HSE06 gives Li1 Nd1 Se2 in R-3m, #166 (remark: 4f levels left out) a calculated minimum direct band gap of 3.09 eV. HSE06 gives Al1 Cd1 Ga1 Te4 in I-4, #82 a calculated minimum direct band gap of 1.61 eV. HSE06 gives Ba1 O6 Pb1 Ra1 Te1 in I-4, #82 a calculated minimum direct band gap of 4.13 eV, a mass per unit volume of 8.02 g/cm^3 and an energy relative to the most stable decomposition products of 2 meV/atom. HSE06 gives alpha-germanium selenide in Pnma, #62 a calculated minimum direct band gap of 1.38 eV. When GeSe (Pnma) is measured, the smallest direct gap is 1.21 eV (orthorhombic layered, 300 K, photoreflectance). r²SCAN gives I1 S1 W1 in F-43m, #216 a calculated minimum direct band gap of 1.40 eV. PBE predicts that Ag1 Cr1 P2 Se6 in Fdd2, #43 has a calculated minimum direct band gap of 0.76 eV. PBE gives ilmenite-type calcium metaplumbate a calculated minimum direct band gap of 1.65 eV. HSE06 gives Ca1 F6 Sn1 in Cmcm, #63 a calculated minimum direct band gap of 8.09 eV. r2SCANh gives Ca2RuH4 in I4/mmm a calculated minimum direct band gap of 0.72 eV, a mass per unit volume of 3.48 g/cm^3 and an energy relative to the most stable decomposition products of 44 meV/atom. r2SCANh predicts that Hg1 O5 Si2 in P1, #1 has a calculated minimum direct band gap of 5.19 eV, a mass per unit volume of 4.11 g/cm^3 and an energy relative to the most stable decomposition products of 53 meV/atom. r²SCAN gives Ca1 P4 in P2_1/c, #14 a calculated minimum direct band gap of 1.18 eV. HSE06 predicts that Mg1 O6 Rb2 Te2 in R-3m, #166 has a calculated minimum direct band gap of 5.15 eV. HSE06+D3 gives Lu2Br2Cl in C2/m a calculated minimum direct band gap of 1.62 eV, a mass per unit volume of 7.09 g/cm^3 and an energy relative to the most stable decomposition products of -9 meV/atom. HSE06 predicts that InAl2Sb3 in Imm2 has a calculated minimum direct band gap of 1.60 eV. HSE06 predicts that As2 K2 Pd1 in Cmcm, #63 has a calculated minimum direct band gap of 1.60 eV. HSE06 gives Bi2ZnTiO6 (bismuth zinc titanate) in Cm, #8 a calculated minimum direct band gap of 3.87 eV.